NaTlTcCl<sub>6</sub> (P-31c) | r2SCAN+rVV10 | electron DOS mass m<sub>de</sub> 7.3 m0 | conduction-band effective DOS at 300 K 4.9e+20 cm⁻³ | gap to the next-higher conduction band in the same spin channel 0.00 eV | effective mass (holes) 2.2 m0 | hole density-of-states effective mass 3.8 m0 | N<sub>v</sub> at 300 K 1.9e+20 cm⁻³
Sc<sub>4</sub>PdPtCu<sub>2</sub> (R-3m) | r²SCAN | N(E<sub>F</sub>) with SOC 0.62 per eV per atom
MgAgAu (Imm2) | r²SCAN | average interband ε₂ between 800 and 2500 nm 24
Si<sub>3</sub>C (P-4m2), neutral Si vacancy (VSi), Wyckoff position 1a at (0, 0, 0), Si-rich limit | r²SCAN | defect formation energy without geometry optimisation 2.03 eV
TaZnAl<sub>2</sub> (I-4m2) | HSE06 | min. optical phonon freq. at Γ (imag. as negative) 137.8 1/cm
Ca<sub>2</sub>Ni<sub>15</sub>Al<sub>2</sub> (R-3m) | r²SCAN | plasma energy ħω_p 3.24 eV | v<sub>F</sub>,rms 2.57 ×10⁵ m/s | ρλ 15.2 ×10⁻¹⁶ Ω m² | lowest plasma frequency ω<sub>p</sub> 3.10 eV | largest principal plasma frequency 3.31 eV | ρλ along the most favorable axis 15.2 ×10⁻¹⁶ Ω m²
Ag<sub>2</sub>Mg<sub>3</sub>Br<sub>8</sub> (C2/m) | r2SCAN+rVV10 shifted to the HSE06 gap | refractive index at 589 nm nearly normal to the bc plane 1.91 | 589 nm refractive index for polarization 5° off the c-axis 1.97 | b-axis refractive index at 589 nm 1.98
ordered Mg<sub>0.8</sub>Cd<sub>0.2</sub>S (I-4m2), S vacancy (VS), Wyckoff position 4f (0, 0.5, 0.05) | r2SCAN with HSE06 band edges | ZPL (h⁺ capture at q = +1) 1.94 eV | E<sub>rel</sub> (h⁺ capture at q = +1) 1.18 eV | average phonon energy for hole capture in charge state +1 19 meV | lower bound to the Huang-Rhys S factor for hole capture at a centre in charge state +1 61.9 | classical hole capture barrier from the configuration coordinate diagram (initial charge +1) 0.12 eV | emission peak energy for radiative hole capture in charge state +1 0.76 eV
hexagonal ReB<sub>2</sub> | vdW-DF-cx | compression modulus 347 GPa [measured: bulk modulus 360 GPa (hexagonal ReB2, synchrotron powder XRD in diamond anvil cell)]
ordered Sr<sub>2</sub>Ir<sub>2</sub>GaSi<sub>0.5</sub>Ge<sub>0.5</sub> (I4mm) | HSE06 | density of states within about 0.4 eV of the Fermi energy 0.390 states/eV per atom
IrLi₂NaCl₆ (#146) | r²SCAN | Bader partial charge averaged over Na sites 0.88 e | Bader partial charge averaged over Li sites 0.92 e | Bader partial charge averaged over Ir sites 1.07 e | Bader partial charge averaged over Cl sites -0.63 e
CaIr<sub>2</sub>As<sub>2</sub> (P4/nmm) | r²SCAN | unscreened Drude plasma energy 3.84 eV | minimum principal-axis bare plasma energy ħω_p,min 2.06 eV | lowest volume plasmon energy E<sub>p</sub> 19.85 eV | localized surface plasmon resonance quality factor −ε<sub>1</sub>/ε<sub>2</sub> at 633 nm 0.15 | absorptance averaged over the solar spectrum in the opaque limit 46 % | visible light transmittance of a 10 nm film 34 %